Calculated properties

We ran r2SCAN+rVV10 on Sb2TeI (space group R-3m) and found that its energy of formation is -0.2 eV/atom.
When Ca2InSn3 (space group Cmmm) is calculated with DFT-r2SCAN, the energy of formation is -0.5 eV/atom.
We ran DFT-PBEsol on Fe$_2$P$_2$O$_7$ (space group C2/m) and found that its energy of formation is -1.8 eV/atom.
We ran DFT-r2SCAN on LaRhO$_3$ (space group Imma) and found that its energy of formation is -2.4 eV/atom.
As measured, Hg2SO4 (P2/c) has a formation enthalpy of -741.99 kJ/mol (298 K). We ran r2SCAN+rVV10, corrected for spin-orbit coupling on Hg$_2$SO$_4$ (space group P2/c) and found that its energy of formation is -1.1 eV/atom.
We ran r2SCAN+rVV10 on Ag2HgCl6 (space group P21/c) and found that its energy of formation is -0.6 eV/atom.
When Ga$_4$PAs$_2$Sb (space group I$\bar{4}$2m) is calculated with DFT-r2SCAN, the energy of formation is -0.4 eV/atom.
We ran DFT-r2SCAN on CoAl6Si2 (space group P-62m) and found that its energy of formation is -0.1 eV/atom.
We ran DFT-r2SCAN on AuGa$_3$O$_6$ (space group Pmc2$_1$) and found that its energy of formation is -1.6 eV/atom.
Measurements on CrCl3 (C2/m) find a formation enthalpy of -570.3 kJ/mol, or -1.478 eV/atom (monoclinic, 298 K). When CrCl3 (space group C2/m) is calculated with PBE0, the energy of formation is -1.5 eV/atom.
We ran DFT-PBEsol on Ir$_2$Si (space group Fm$\bar{3}$m) and found that its energy of formation is -0.5 eV/atom.
In the lab, Ta3N5 (Cmcm) shows a formation enthalpy of -849.8 kJ/mol (powder, high-temperature oxide melt drop solution calorimetry). We ran DFT-PBE on anosovite-type Ta$_3$N$_5$ and found that its energy of formation is -1.0 eV/atom.
We ran r2SCAN+rVV10 on Ti$_2$V$_3$P$_5$ (space group R$\bar{3}$m) and found that its energy of formation is -1.1 eV/atom.
When Sc$_4$Sb$_2$TeSe (space group P2/m) is calculated with DFT-r2SCAN, the energy of formation is -1.3 eV/atom.
When Ga$_4$P$_3$As (space group Amm2) is calculated with DFT-r2SCAN, the energy of formation is -0.5 eV/atom.
Measurements on AuIn2 (Fm-3m) find a formation enthalpy of -18 kcal/mol (298.15 K). We ran BEEF-vdW on fluorite-type AuIn$_2$ and found that its energy of formation is -0.2 eV/atom.
We ran r2SCAN+D3(BJ) on Zr$_4$O$_4$Te$_3$S (space group I4mm) and found that its energy of formation is -2.5 eV/atom.
We ran DFT-r2SCAN on W$_3$TcSi$_8$ (space group P4/mmm) and found that its energy of formation is -0.3 eV/atom.
When BaCu$_2$ZrSe$_4$ (space group I222) is calculated with r2SCAN+rVV10, the energy of formation is -1.2 eV/atom.
We ran DFT-r2SCAN on TaW$_2$ (space group Cmmm) and found that its energy of formation is -0.1 eV/atom.
When ScMn$_2$Al$_5$ (space group I4/mmm) is calculated with DFT-r2SCAN, the energy of formation is -0.4 eV/atom.
When CuCoSnS4 (space group Imma) is calculated with BEEF-vdW, the energy of formation is -0.4 eV/atom.
We ran r2SCAN+rVV10 on MgFeSb$_6$ (space group C2/m) and found that its energy of formation is 0.0 eV/atom.
When Sr4Nb2O9 (space group P63/m) is calculated with DFT-r2SCAN, the energy of formation is -3.2 eV/atom.
We ran DFT-r2SCAN on Ba15Sc16Ir4O45 (space group P1) and found that its energy of formation is -3.1 eV/atom.
When Cs2CeBr6 (space group P-3m1) is calculated with DFT-r2SCAN, the energy of formation is -2.1 eV/atom.
When SrGaH$_5$ (space group F$\bar{4}$3m) is calculated with RPA@r2SCAN, the energy of formation is -0.2 eV/atom.
We ran DFT-r2SCAN on SrPd2As2 (space group P4/mmm) and found that its energy of formation is -0.8 eV/atom.
When Ca$_2$Pt$_4$ZnSb$_3$ (space group P$\bar{4}$m2) is calculated with DFT-r2SCAN, the energy of formation is -0.8 eV/atom.
When MgTe$_8$ (space group C2) is calculated with r2SCAN+rVV10, the energy of formation is -0.2 eV/atom.
When Nb$_5$Pt$_2$ (space group I4/mmm) is calculated with DFT-HSE06, the energy of formation is -0.4 eV/atom.
We ran r2SCAN+rVV10 on Pb3SrTa2O9 (space group P63/m) and found that its energy of formation is -2.4 eV/atom.